DFT results

r2SCAN+rVV10 run on Al3AgAs2Te2 (space group #115) finished: isochoric heat capacity (50 K) = 64.8 J/(mol K), isochoric heat capacity (100 K) = 116.0 J/(mol K), isochoric heat capacity (200 K) = 165.6 J/(mol K), isochoric heat capacity (298 K) = 182.4 J/(mol K), isochoric heat capacity (600 K) = 195.2 J/(mol K), isochoric heat capacity (1000 K) = 197.6 J/(mol K)
GGA-PBEsol run on PbSiS4 (space group I-4) finished: lowest optical phonon at the zone centre (negative if imaginary) = 74.04 cm⁻¹, mean linear thermal expansion coefficient at 300 K = 16.29 10⁻⁶/K, mean Grüneisen parameter at 300 K = 0.469, heat capacity at constant pressure at 300 K = 132.18 J/(mol K), entropy at 298.15 K = 194.28 J/(mol K)
r²SCAN run on Ni2CrMo (space group #139) finished: energy above hull = 114 meV/atom, cohesive energy = 4.53 eV/atom, states at Fermi level = 0.89 per eV per atom, unenhanced Sommerfeld coefficient = 8.44 mJ/(mol K²), density = 9.02 g/cm³
PBEsol+DMFT run on Al4SnRhSc (space group #123), -1% equibiaxial strain in (100) finished: electronic heat capacity coefficient γ = 5.432 mJ/(mol K²)
r²SCAN run on RhZnGe (space group P4/nmm) finished: energy above hull = 121 meV/atom, cohesive energy = 3.90 eV/atom, states at Fermi level = 0.33 per eV per atom, unenhanced Sommerfeld coefficient = 2.37 mJ/(mol K²), density = 9.02 g/cm³
r²SCAN run on AgSc2Y (space group #71) finished: energy above hull = 62 meV/atom, cohesive energy = 3.86 eV/atom, states at Fermi level = 1.32 per eV per atom, unenhanced Sommerfeld coefficient = 12.48 mJ/(mol K²), density = 4.85 g/cm³
PBEsol+DMFT run on InTi (space group #123), keeping the TiAl lattice finished: electronic heat capacity coefficient γ = 4.686 mJ/(mol K²)
r2SCAN+rVV10 run on GaSbTe2 (space group #166) finished: energy above hull = 136 meV/atom, cohesive energy = 2.84 eV/atom, states at Fermi level = 0.03 per eV per atom, unenhanced Sommerfeld coefficient = 0.32 mJ/(mol K²), density = 6.44 g/cm³, formation energy with spin-orbit coupling = -0.124 eV/atom
r²SCAN run on NiAs-type cobalt(II) selenide (CoSe) (space group #194) finished: vibrational entropy (50 K) = 6.4 J/(mol K), vibrational entropy (100 K) = 23.4 J/(mol K), vibrational entropy (200 K) = 51.4 J/(mol K), vibrational entropy (298 K) = 69.8 J/(mol K), vibrational entropy (600 K) = 103.8 J/(mol K), vibrational entropy (1000 K) = 129.2 J/(mol K)
r2SCAN+rVV10 run on GaBa3S4Br (space group #62) finished: isochoric heat capacity (50 K) = 91.8 J/(mol K), isochoric heat capacity (100 K) = 155.7 J/(mol K), isochoric heat capacity (200 K) = 198.0 J/(mol K), isochoric heat capacity (298 K) = 211.5 J/(mol K), isochoric heat capacity (600 K) = 221.4 J/(mol K), isochoric heat capacity (1000 K) = 223.2 J/(mol K)
r²SCAN run on La2CuSnO6 (space group P21/m) finished: vibrational entropy (50 K) = 17 J/(mol K), vibrational entropy (100 K) = 62 J/(mol K), vibrational entropy (200 K) = 155 J/(mol K), vibrational entropy (298 K) = 231 J/(mol K), vibrational entropy (600 K) = 387 J/(mol K), vibrational entropy (1000 K) = 510 J/(mol K)
r²SCAN run on Sn3PtIr2Y3 (space group #189) finished: energy above hull = 37 meV/atom, cohesive energy = 5.66 eV/atom, states at Fermi level = 0.44 per eV per atom, unenhanced Sommerfeld coefficient = 9.36 mJ/(mol K²), density = 10.44 g/cm³, formation energy with spin-orbit coupling = -0.968 eV/atom
r²SCAN run on Au4Ag4Ge (space group #139) finished: energy above hull = 87 meV/atom, cohesive energy = 3.21 eV/atom, states at Fermi level = 0.26 per eV per atom, unenhanced Sommerfeld coefficient = 5.58 mJ/(mol K²), density = 13.68 g/cm³, formation energy with spin-orbit coupling = 0.020 eV/atom
r²SCAN run on Rh3ScLa2As4 (space group #115) finished: energy above hull = 105 meV/atom, cohesive energy = 5.13 eV/atom, states at Fermi level = 0.42 per eV per atom, unenhanced Sommerfeld coefficient = 9.9 mJ/(mol K²), density = 7.84 g/cm³
PBEsol+DMFT run on Nb2SrBaO6 (space group #225) finished: electronic heat capacity coefficient γ = 8.33 mJ/(mol K²)
GGA-PBEsol run on RuAl2 (space group I4/mmm) finished: lowest optical phonon at the zone centre (negative if imaginary) = 252.4 cm⁻¹, mean linear thermal expansion coefficient at 300 K = 8.092 10⁻⁶/K, thermal expansion coefficient across the c axis at 300 K = 6.538 10⁻⁶/K, thermal expansion coefficient along the c axis at 300 K = 11.20 10⁻⁶/K, mean Grüneisen parameter at 300 K = 1.668, heat capacity at constant pressure at 300 K = 65.22 J/(mol K) [experiment: RuAl2 (orthorhombic TiSi2 type, Fddd): heat capacity 62.01 J/(mol K) (ceramic, 300 K, laser flash)]
r²SCAN run on MoLa2SiO8 (space group #14) finished: isochoric heat capacity (50 K) = 44 J/(mol K), isochoric heat capacity (100 K) = 104 J/(mol K), isochoric heat capacity (200 K) = 179 J/(mol K), isochoric heat capacity (298 K) = 220 J/(mol K), isochoric heat capacity (600 K) = 271 J/(mol K), isochoric heat capacity (1000 K) = 288 J/(mol K)
r²SCAN run on La3Pt4Ge2 (space group C2/m) finished: energy above hull = 30 meV/atom, cohesive energy = 5.86 eV/atom, states at Fermi level = 0.57 per eV per atom, unenhanced Sommerfeld coefficient = 12.15 mJ/(mol K²), density = 10.82 g/cm³, formation energy with spin-orbit coupling = -1.140 eV/atom
r2SCAN+rVV10 run on Bi2InLa6Te3 (space group #12) finished: energy above hull = 31 meV/atom, cohesive energy = 4.84 eV/atom, states at Fermi level = 0.37 per eV per atom, unenhanced Sommerfeld coefficient = 10.4 mJ/(mol K²), density = 6.90 g/cm³, formation energy with spin-orbit coupling = -1.448 eV/atom
r²SCAN run on W3Mo9Ge4 (space group Pm) finished: energy above hull = 49 meV/atom, cohesive energy = 5.71 eV/atom, states at Fermi level = 0.46 per eV per atom, unenhanced Sommerfeld coefficient = 17.3 mJ/(mol K²), density = 11.74 g/cm³, formation energy with spin-orbit coupling = -0.068 eV/atom
PBEsol+DMFT run on MnSr3N3 (space group #176) finished: electronic heat capacity coefficient γ = 42.847 mJ/(mol K²)
PBEsol+DMFT at 600 K with a fixed double counting run on Ni4ZrAs2 (space group #136) finished: magnetic ions' share of the states at the poorer edge of the gap by DMFT, taken as 0 if there is no gap or a wide band sets it = 0.00 %, electronic heat capacity coefficient by DMFT = 22.26 mJ/(mol K²)
PET-MAD, harmonic, on a structure that the potential relaxed and DFT didn't run on Ti4C (space group #12) finished: ratio of the lowest phonon gap's upper edge to its lower (1 if there is no gap) by a learned potential = 1.34, zero-point energy by a learned potential = 53.0 meV per atom, vibrational entropy at 298 K by a learned potential = 120.0 J/(mol K)
r²SCAN run on Y5Au (space group C2/m) finished: energy above hull = 96 meV/atom, cohesive energy = 4.26 eV/atom, states at Fermi level = 0.91 per eV per atom, unenhanced Sommerfeld coefficient = 12.84 mJ/(mol K²), density = 5.89 g/cm³, formation energy with spin-orbit coupling = -0.268 eV/atom
PBEsol+DMFT run on RuZr3O (space group #63) finished: electronic heat capacity coefficient γ = 6.110 mJ/(mol K²)
r2SCAN+U run on K2MnSe2O6 (space group #166) finished: isochoric heat capacity (50 K) = 63 J/(mol K), isochoric heat capacity (100 K) = 130 J/(mol K), isochoric heat capacity (200 K) = 191 J/(mol K), isochoric heat capacity (298 K) = 222 J/(mol K), isochoric heat capacity (600 K) = 256 J/(mol K), isochoric heat capacity (1000 K) = 267 J/(mol K)
r²SCAN run on GaCdCuS3 (space group #8) finished: vibrational entropy (50 K) = 27.0 J/(mol K), vibrational entropy (100 K) = 69.6 J/(mol K), vibrational entropy (200 K) = 141.6 J/(mol K), vibrational entropy (298 K) = 193.8 J/(mol K), vibrational entropy (600 K) = 292.8 J/(mol K), vibrational entropy (1000 K) = 368.4 J/(mol K)
r2SCAN, harmonic, at constant volume run on Ce3La6N10 (space group #12) finished: harmonic heat capacity at 298 K by r2SCAN = 422 J/(mol K)
r²SCAN run on Nb4GeC2 (space group #63) finished: energy above hull = 52 meV/atom, cohesive energy = 7.01 eV/atom, states at Fermi level = 0.37 per eV per atom, unenhanced Sommerfeld coefficient = 6.16 mJ/(mol K²), density = 7.98 g/cm³
r2SCAN+rVV10 run on PtGeS4 (space group #12) finished: vibrational entropy (50 K) = 10.2 J/(mol K), vibrational entropy (100 K) = 37.2 J/(mol K), vibrational entropy (200 K) = 99.0 J/(mol K), vibrational entropy (298 K) = 148.8 J/(mol K), vibrational entropy (600 K) = 246.0 J/(mol K), vibrational entropy (1000 K) = 321.0 J/(mol K)
a learned potential, quasi-harmonic to first order, at constant pressure, without any electrons' part, on a structure that the potential relaxed and DFT didn't run on Zr6Co16As7 (space group Fm-3m) finished: heat capacity at constant pressure at 300 K by a learned potential = 682 J/(mol K)
PBEsol+DMFT run on CV2 (space group #164) finished: electronic heat capacity coefficient γ = 3.126 mJ/(mol K²) [experiment: VC0.5 (alloy, orthorhombic, Pbcn): Sommerfeld coefficient 2.27 mJ/(mol K²)]